Simulation summary

We ran r2SCAN on NiRh4Ir2Pt2 (C2/m) and found that its maximum spin moment within an atomic sphere is 0.88 μB. We ran r2SCAN+U on MnCs3F5 (I4/mcm, no. 140) and found that its maximum spin moment within an atomic sphere is 4.02 μB. We ran r2SCAN+U on K2CoSe2O6 (C2/m, no. 12) and found that its maximum spin moment within an atomic sphere is 2.65 μB. We ran r2SCAN on RhCo2S4 (Imma, no. 74) and found that its maximum spin moment within an atomic sphere is 2.07 μB. When PuBa2Li2O6 (R-3m, no. 166) is calculated with r2SCAN+U, the maximum spin moment within an atomic sphere is 2.10 μB. We ran r2SCAN on PtMn4Hf5 (P4/mmm, no. 123) and found that its maximum spin moment within an atomic sphere is 3.01 μB. When Al4PtCo3 (P4/mmm, no. 123) is calculated with r2SCAN, the maximum spin moment within an atomic sphere is 0.88 μB. When GdNa2IO6 (P2_1/c, no. 14) is calculated with r2SCAN, the maximum spin moment within an atomic sphere is 6.84 μB, the average spin splitting within 1 eV below the valence band maximum is 0.015 eV, the mean spin splitting ⟨ΔE_s⟩ of the empty bands (lowest 1 eV) is 0.008 eV and the min E(other magnetic orders) − min E(altermagnetic orders) is 0.0 meV per magnetic atom. We ran r2SCAN+U on FeBiF6 (R-3, no. 148) and found that its maximum spin moment within an atomic sphere is 4.10 μB. When Bi2Ti2CaO (P4/mmm, no. 123) is calculated with r2SCAN, the maximum spin moment within an atomic sphere is 0.51 μB. We ran r2SCAN+U on Fe4Sr4O11 (Cmmm, no. 65) and found that its maximum spin moment within an atomic sphere is 3.84 μB and its min E(other magnetic orders) − min E(altermagnetic orders) is -19 meV per magnetic atom. When it is measured, the ordered moment is 3.55 μB (for Fe, the largest, as the other Fe site stays paramagnetic). We ran r2SCAN on Ru2FeW (P4/mmm, no. 123) and found that its maximum spin moment within an atomic sphere is 2.67 μB. We ran r2SCAN on RhLiK3O4 (C2/c, no. 15) and found that its maximum spin moment within an atomic sphere is 1.34 μB and its min E(other magnetic orders) − min E(altermagnetic orders) is -0.8 meV per magnetic atom. When ZnPt3Mn2 (P4/mmm, no. 123) is calculated with r2SCAN, the maximum spin moment within an atomic sphere is 4.02 μB. When Cu4O9P2 (P-1, no. 2) is calculated with r2SCAN+U, the maximum spin moment within an atomic sphere is 0.74 μB. When CrCaTlCl6 (P-31c, no. 163) is calculated with r2SCAN+U+rVV10, the maximum spin moment within an atomic sphere is 2.75 μB. We ran r2SCAN+rVV10 on IrPbCl6 (P-1, no. 2) and found that its maximum spin moment within an atomic sphere is 0.48 μB and its min E(other magnetic orders) − min E(altermagnetic orders) is -11 meV per magnetic atom. When Ru4FeTi5 (P4/mmm, no. 123) is calculated with r2SCAN, the maximum spin moment within an atomic sphere is 1.36 μB. When CrSrTeO6 (P-31c, no. 163) is calculated with r2SCAN, the maximum spin moment within an atomic sphere is 1.64 μB. We ran r2SCAN on In2Rh3V (P4/mmm, no. 123) and found that its maximum spin moment within an atomic sphere is 1.11 μB. We ran r2SCAN on Co6LaSi4 (P-6m2, no. 187) and found that its maximum spin moment within an atomic sphere is 0.94 μB. When Pt2PdCr (P4/mmm, no. 123) is calculated with r2SCAN, the maximum spin moment within an atomic sphere is 3.31 μB. We ran r2SCAN+U on FeZnRb2Cs4O5 (Cm, no. 8) and found that its maximum spin moment within an atomic sphere is 3.23 μB. We ran r2SCAN+U on ScNiTeO6 (P4_2nm, no. 102) and found that its maximum spin moment within an atomic sphere is 1.11 μB and its min E(other magnetic orders) − min E(altermagnetic orders) is -13 meV per magnetic atom. We ran r2SCAN+rVV10 on FeNiTe2 (P-4m2, no. 115) and found that its maximum spin moment within an atomic sphere is 3.03 μB. We ran r2SCAN+U on Ti4Fe2Ba2O13 (C2/m, no. 12) and found that its maximum spin moment within an atomic sphere is 3.89 μB. We ran r2SCAN+rVV10 on Rb2MnGeS4 (Fddd) and found that its maximum spin moment within an atomic sphere is 4.10 μB. When UPbCs2S4 (P2/m, no. 10) is calculated with r2SCAN+rVV10, the maximum spin moment within an atomic sphere is 1.92 μB. When Li3PuSe3 (R-3) is calculated with r2SCAN, the maximum spin moment within an atomic sphere is 4.82 μB. When PtCoY4 (C2/c, no. 15) is calculated with r2SCAN, the maximum spin moment within an atomic sphere is 1.15 μB. When SnNpF6 (Fm-3m, no. 225) is calculated with r2SCAN+U, the maximum spin moment within an atomic sphere is 2.60 μB. We ran r2SCAN+rVV10 on RhCs3Cl7 (P4/mbm, no. 127) and found that its maximum spin moment within an atomic sphere is 0.58 μB and its min E(other magnetic orders) − min E(altermagnetic orders) is -4.5 meV per magnetic atom.